Computed values

Within DFT-r2SCAN, BrCuF₃Tl₂ [Aea2] is found to have a formation energy per atom of -1.58 eV/atom.
Within PET-OMat-S (machine-learned potential), N₂SiZn [R3̄m] is found to have a VRH shear modulus G of 77.53 GPa, a Young's modulus (Voigt–Reuss–Hill average) of 208.2 GPa, a C11 of 482.4 GPa, a C12 of 140.7 GPa, a C13 of 98.93 GPa and a C33 of 370.7 GPa.
Experimentally, F2Pb (Fm-3m) has a band gap of 5.0 eV (cubic). Within GW (G0W0 from PBE), cubic F₂Pb is found to have a computed band-gap energy of 6.23 eV.
When unstrained ZnS (F-43m) is measured, the band gap is 3.7 eV (295 K, optical transmission). zinc-blende ZnS [F-43m] (+0.8% biaxial strain in the (001) plane) was studied in GW (G0W0 from PBE), where its computed minimum direct energy gap equals 3.313 eV.
Within DFT-r2SCAN, Ag3Sb [P-3m1] (remark: doubtful) is found to have an average v_F of 11.55 10⁵ m/s.
FeMn₂MoO₆ [P1] was studied in r2SCAN+U, where its magnetic moment per atom equals 0.00 Bohr magnetons per atom.
Within DFT-PBEsol, Cd₃Te₄Zn [P4̄3m] is found to have a density ρ of 5.822 g/cm³, an average nearest-neighbor distance of 2.708 Å, a cell parameter a of 6.386 Å, an average distance between Cd and its 4 nearest neighbours of 2.806 Å and an average distance between Zn and its 4 nearest neighbours of 2.650 Å.
Be₂BrF₃ [C2] was studied in r2SCAN, with polar phonons by Feynman's polaron, where its electron large-polaron effective mass equals 0.751 mₑ.
Within BLYP, CMgN₂ [R3̄m] (ε_biax = +1.2% in the (0001) plane) is found to have a directional harmonic mean hole mass ⟨1/m_h*⟩⁻¹ of 1.287 mₑ, an E(ε) − E(0) of 1.466 meV atom⁻¹ and an average in-plane stress (tensile positive) of 1.872 GPa.
Measurements on Ta (Im-3m) at ambient pressure find a volume of 18.01 Å³/atom (diffraction). Ta [Im-3m] (at 3 GPa) was studied in EAM (force field), where its V/N equals 17.7 Å3/atom.
Measurements on Y2O3 (Ia-3) find a band gap of 5.6 eV (approximate). Measurements on Y2O3 (cubic, Mn2O3 type, Ia-3) find a density of 5.01 g/cm³ (X-ray cell dimensions). A-type Y2O3 [P-3m1] was studied in DFT-HSE06, where its computed min. direct gap equals 6.08 eV, its density ρ equals 5.57 g/cm³ and its decomposition energy ΔE_d (compound minus competing phases) equals 72 meV atom⁻¹.
Within DFT-PBE, BaF [Fm-3m] is found to have a density ρ of 5.46 g/cm³, a decomposition energy ΔE_d (compound minus competing phases) of 412 meV atom⁻¹, a cohesion energy of 4.03 eV/atom and a total DOS at the Fermi energy of 0.64 per eV per atom.
Within DFT-r2SCAN, KLiMoO4 [P63] is found to have a density ρ of 2.95 g/cm³, a decomposition energy ΔE_d (compound minus competing phases) of -6 meV atom⁻¹ and a cohesion energy of 5.08 eV/atom.
Cd₅PrPt₃ [Amm2] was studied in DFT-r2SCAN, where its V/N equals 20.9 Å3/atom.
CsZn2(BO3)F2 [R32] was studied in DFT-r2SCAN, where its Debye-averaged speed of sound equals 1.98 km/s, its maximum sound velocity over all directions equals 5.51 km/s, its slowest speed of sound in any crystal direction equals 1.39 km/s, its polycrystalline specific acoustic impedance ρv_L equals 14.1 MRayl and its amorphous limit of the lattice thermal conductivity at 300 K from the Cahill model equals 0.61 W/m-K.
Within r2SCAN, quasi-harmonic to first order, MoP₃ [Pnma] is found to have a mean linear thermal expansion coefficient at 300 K from r2SCAN of 6.1 10⁻⁶/K, a linear thermal expansivity α averaged from 300 K to 1000 K using the r2SCAN meta-GGA of 7.1 10⁻⁶/K, an average Grüneisen parameter at 300 K (r2SCAN) of 1.21 and an isochoric temperature derivative of pressure at 300 K from r2SCAN of 2.63 MPa/K.
Fe₂P₂Zr [I4/mmm] (treated as non-magnetic) was studied in DFT-r2SCAN, where its V/N equals 12.6 Å3/atom.
Within r2SCAN+rVV10, BiBrO₂Ra [C2/m] is found to have a density ρ of 7.56 g/cm³, a decomposition energy ΔE_d (compound minus competing phases) of 38 meV atom⁻¹ and a cohesion energy of 4.37 eV/atom.
Within an independent-particle absorption spectrum (r2SCAN, shifted to HSE06's gap), trigonal F₆GeRb₂ (gap: HSE06, wavelength: 589, thickness: 500) is found to have a computed absorption onset offset E_onset − E_g of 0.33 eV and a spread in the absorption edge across light polarizations of 0.23 eV.
Within DFT-r2SCAN, a neutral missing oxygen atom in As₂BaO₁₁Ta₂ [R3̄m] (under oxygen-rich conditions) is found to have an E_form of 1.95 eV.
Within DFT-r2SCAN, GaLi₄Zn₃ [P4̄m2] is found to have a formation energy per atom of -0.27 eV/atom.
Within DFT-PBE, a neutral missing indium atom in Ga₂InN₃ [P6₃mc] (36-site supercell) is found to have a net spin magnetisation per cell of 2.992 μ_B and a highest spin moment of any atom of 0.261 μ_B.
In the lab, HfN (Fm-3m) shows a plasma energy of 7.3 eV (film, 295 K, Drude-Lorentz fit to published optical spectra). rock salt HfN was studied in optB86b-vdW, where its density of states N(E) averaged over approximately E_F ± 0.2 eV equals 0.306 states/eV per atom, its average v_F equals 10.83 10⁵ m/s, its direction-averaged Drude plasma frequency equals 9.200 eV and its direction-averaged resistivity scaling figure of merit (ρ_0λ) equals 6.593 10⁻¹⁶ Ω m².
AsILa₄O₄ [Cmmm] was studied in r2SCAN+rVV10, where its density ρ equals 6.33 g/cm³ and its cohesion energy equals 6.44 eV/atom.